Computed values

r²SCAN + SOC gives holes in orthorhombic ZnBeS₂ (Pmn2₁, no. 31) a maximum S²σ/τ at 300 K of 9.3 ×10¹⁰ W/(m K² s), a maximum S²σ/τ at 600 K of 19 ×10¹⁰ W/(m K² s) and a maximum S²σ/τ at 900 K of 39 ×10¹⁰ W/(m K² s).

PBEsol+DMFT predicts that trigonal Nb₂Au₄Cd₃ (P3̄m1, no. 164) has a maximum dynamically screened moment of a d shell in the paramagnetic state of 0.403 μB, an instantaneous d-shell moment (maximum over sites) of 1.908 μB and a mass enhancement factor of 1.248.

HSE06 gives trigonal ScGe₂SbTe₅ (P3m1, no. 156) (at a pressure of 2 GPa) a calculated band gap of 0.53 eV.

r²SCAN+rVV10 with HSE06 band edges predicts that a LiCl(100)/OsAl₂(001) heterostructure has a valence band step from OsAl₂ to LiCl of -4.35 eV and a conduction band step from OsAl₂ to LiCl of 2.50 eV.

r²SCAN+U+rVV10 gives monoclinic KCdCoCl₅ (C2/c, no. 15) a Bader volume averaged over K sites of 21.5 Å^3, a Bader volume averaged over Cd sites of 16.0 Å^3, a Bader volume averaged over Co sites of 13.0 Å^3 and a Bader volume averaged over Cl sites of 32.1 Å^3.

r²SCAN predicts that monoclinic Mg₂Rh₂In₃ (C2/m, no. 12) has a shear modulus of 29.6 GPa, a Young's modulus of elasticity of 79.3 GPa, a Poisson ratio (ν) of 0.34, a crystal density of 7.24 g/cm3, an inverse volume compressibility of 78.4 GPa and a universal elastic anisotropy index of 1.6.

r²SCAN predicts that monoclinic NiAsF (P2₁, no. 4) has an enthalpy of formation of -0.92 eV per atom.

r²SCAN+rVV10 gives sphene (calcium titanium silicate) (C2/c, no. 15) an enthalpy of formation of -3.38 eV per atom. In the lab, CaTiSiO5 (titanite, P21/c) shows a formation enthalpy of -2598 kJ/mol.

HSE06 predicts that substitutional lanthanum on the barium site (La_Ba) in double perovskite Ba₂InSbO₆ has a charge-state transition level (+/0) referenced to the VBM of 2.62 eV and a charge-state transition level (+/0) under the CBM of 0.00 eV.

r²SCAN+SOC predicts that a (010)-oriented surface of orthorhombic Ag₃SeF₂ (Immm, no. 71) (film thickness 7.7 Å) (remark: doubtful) has a work function φ of 5.10 eV.

r²SCAN predicts that orthorhombic Ti₄MnGa₃ (Pmm2, no. 25) has a net magnetic moment μ of 0.22 μB per atom.

r²SCAN predicts that YMnGa (Pnma) has a gallium 4p occupation number per atom of 2.9 and an E_F-referenced center of mass of the occupied Ga 4p partial DOS of -2.00 eV.

r²SCAN+rVV10 shifted to the HSE06 gap gives monoclinic K₃LiNp₂Te₆ (C2/m, no. 12) a static refractive index n(0) of 2.55, an electronic contribution to the dielectric constant of 6.50, a n(589 nm) of 3.02, a double refraction at long wavelengths of 0.261, a birefringence (λ = 589 nm) of 0.567 and an optical absorption edge at 1 μm⁻¹ (direct transitions only) of 1.71 eV.

r²SCAN predicts that monoclinic Sr₂Ti₃O₈ (C2/m, no. 12) has a distance between the nearest titanium and oxygen atoms of 1.91 angstrom and a distance between the nearest strontium and oxygen atoms of 2.42 angstrom.

r²SCAN gives Ni3Si2 (Cmcm) a DOS at E_F of 0.29 per eV per atom.

MACE-MPA-0 (machine-learned potential) gives monoclinic copper germanium sulfide an enthalpy of formation of -0.33 eV per atom. Experimentally, it has a formation enthalpy of -214 kJ/mol, or -0.369 eV per atom (by electromotive force measurements).

r²SCAN predicts that orthorhombic NiPd₃Te₂ (Ibam, no. 72) has an average volume per atom of 18.1 Å³/atom.

r²SCAN gives rhombohedral Zn₃Hg₂Te₅ (R3m, no. 160) a crystal density of 6.569 g/cm3, a mean nearest-neighbour distance of 2.685 angstrom, a cell parameter a of 4.446 angstrom, a c-axis length of 54.73 angstrom and a Zn-site bond length averaged over the 4 nearest neighbours of 2.681 angstrom.

r²SCAN gives monoclinic Cu₂AgAu₂Ga₂ (C2/m, no. 12) a crystal density of 12 g/cm3.

r²SCAN+rVV10 gives NiFeSe2 (P-4m2) an average volume per atom of 19.2 Å³/atom.

r²SCAN+rVV10 gives amorphous Al₀.₄₄Ta₀.₄Zr₀.₁₆O₁.₉₈ (remark: a learned potential made the glass) a mass per unit volume of 5.784 g/cm3, a Young's modulus of elasticity of 104.077 GPa, an average number of nearest neighbors per cation of 5.275, a bond length (mean) of 1.936 angstrom and a formation energy of -3.179 eV per atom.

r²SCAN gives tetragonal TiNi₂Pt₉ (P4/mmm, no. 123) a largest sphere-integrated spin magnetisation of 1.02 μB.

HSE06 predicts that orthorhombic Ca₂ScGaTe₅ (Cmc2₁, no. 36) has a calculated minimum direct energy gap of 1.37 eV, a calculated E_g^SOC of 1.04 eV and a calculated spin-orbit-corrected direct band-gap energy of 1.11 eV.

r²SCAN predicts that cubic Ba₂InOsO₆ (Fm3̄m, no. 225) (at 300 kelvin) has a lattice component of thermal conductivity (κ_l) of 6.2 W/(m·K), a k_L (no isotope scattering) of 6.2 W/(m·K), a lattice thermal conductivity including grain-boundary scattering (100 nm grains) of 4.7 W/(m·K), a thermal diffusivity α (lattice only) of 2.5 mm²/s, an isochoric volumetric heat capacity of 2.46 MJ/(m³ K) and a heat-capacity-weighted relative anharmonic linewidth (% of phonon frequency) of 2.3.

r²SCAN predicts that Ti4Os2O (Fd-3m) has a bulk modulus B of 227 GPa.

r²SCAN+U+rVV10 gives TiCl3 (C2/c) a hole effective mass m_h* at 18° to the [101̄] axis of 7.7 m_0, a hole effective mass along the b axis of 9.3 m_0 and a hole effective mass m_h* at 16° to the [101] axis of 31 m_0.

r²SCAN predicts that TiWRu3Al3 (Pmm2) has a DOS within ~0.2 eV of E_F of 0.680 states/eV per atom.

HSE06 predicts that orthorhombic La₃Rh₂ZnGa₂ (Ima2, no. 46) (remark: doubtful: it includes the strain energy of another functional's geometry) has an enthalpy of formation of -0.69 eV per atom.

r²SCAN+rVV10 shifted to the HSE06 gap gives Cs2ZrI6 (Fm-3m) a static refractive index n(0) of 2.13, an electronic contribution to the dielectric constant of 4.54, a n(589 nm) of 2.32, an optical absorption edge at 1 μm⁻¹ (direct transitions only) of 2.77 eV, a calculated energy difference ΔE (absorption onset minus band gap) of 0.17 eV and an optical absorption edge at 10 μm⁻¹ (direct transitions only) of 2.95 eV.

r²SCAN predicts that tetragonal Ca₂Pt₄AlSi₃ (P4̄m2, no. 115) has a Fermi-level DOS including spin-orbit effects of 0.53 per eV per atom and a cohesive energy including spin-orbit coupling of 5.27 eV per atom.

r²SCAN predicts that hexagonal Mn₃N (P6₃22, no. 182) (biaxially strained by -1.6% in the (101̄0) plane) has a net magnetic moment μ of 2.29 μB per atom.

r²SCAN+rVV10 predicts that wurtzite-stannite Ag₂HgSnSe₄ has an interband ε_2 at 0.5 eV of 2.8, an interband ε_2 at 0.75 eV of 2.8, an interband ε_2 at 1 eV of 2.7, an interband ε_2 at 1.25 eV of 2.9, an interband ε_2 at 1.5 eV of 3.2 and an interband ε_2 at 2 eV of 3.8.